Simulation summary

compound, symmetry, system, observed, functional, remark, calculated energy gap [eV]
perovskite potassium tantalum oxide, -, -, band gap 3.5 eV (n-type), LMBJ, -, 3.69
C12H23Al2NO, #2, -, -, hybrid DFT (HSE06), -, 5.03
Cd0.5Mg0.5CN2, R-3m, random alloy, -, hybrid DFT (HSE06), -, 4.03
Pt3Ti2Mg, #123, -, -, hybrid DFT (HSE06), -, 0.00
VCrMnSe4, #8, -, -, hybrid DFT (HSE06), -, 0.00
SnZnMg, #216, -, -, hybrid DFT (HSE06), -, 0.00
alpha-GeSe, Pnma, -, band gap 1.16 eV (orthorhombic), B3LYP, it relaxed far from the starting structure, 2.35
Fe7Ga, P4/mmm, -, -, r²SCAN+rVV10, -, 0.00
Li2CaPbF8, I-4, -, -, hybrid DFT (HSE06), -, 5.17
Ni7CoSi2, #139, -, -, PBEsol+SOC, not the ground state, 0.00
NaO2F2, #12, -, -, hybrid DFT (HSE06), -, 0.00
SnPb3O6, #148, at 3 GPa, -, WC, -, 0.99
AlAuSr2, #38, -, -, HSEsol, -, 0.00
Co2STe, P-4m2, -, -, hybrid DFT (HSE06), -, 0.00
Ba3SnNb2O9, P-3m1, -, -, hybrid DFT (HSE06), -, 2.06
Pd3La2P, #69, -, -, DFT (r2SCAN), -, 0.00
Pb4CdSe5, #139, (110) plane strained biaxially by +2%, -, DD-PBE0, -, 0.71
AuNi3C, #221, with the lattice vectors of Ni3AuO, -, DFT (r2SCAN), -, 0.00
ThMgRb2Te4, #10, -, -, r²SCAN+rVV10, -, 1.58
ScGaN2, Pmc21, -, -, hybrid DFT (HSE06), -, 3.69
CrMo4V8, #12, "(001) facet, 9.1 Å thick film", -, HSE03, -, 0.00
Al2ZnCuAu2Sc2, #115, -, -, GAM, -, 0.00
PdCoY2O6, #14, -, -, hybrid DFT (HSE06), -, 2.37
AlSiCN, #160, -, -, hybrid DFT (HSE06), -, 2.72
Te2Se, #58, -, -, HSE06+D3(BJ), -, 0.69
SnZn3S4, #123, -, -, DFT (PBEsol), -, 0.00
ordered Mg0.25Zn0.75O, #65, -, "Mg0.25Zn0.75O (alloy, wurtzite, P63mc): band gap 3.8 eV (film, 300 K, optical absorption)", RS-DDH, -, 3.49
MgCdPdO4, Imma, -, -, hybrid DFT (HSE06), -, 2.25
corundum V2O3, R-3c, +2% biaxial strain in the (11-20) plane, unstrained V2O3 (phase not stated): band gap 0.66 eV (low-temperature insulating phase), PBEsol+SOC, -, 0.00
AlSnMn, #131, -, -, hybrid DFT (HSE06), -, 0.00
SiTeI, #12, -, -, GW (G0W0 from r²SCAN), -, 2.29
Al4Ni5Sc, #123, "(110) facet, 6.1 Å thick film", -, DFT (LDA), -, 0.00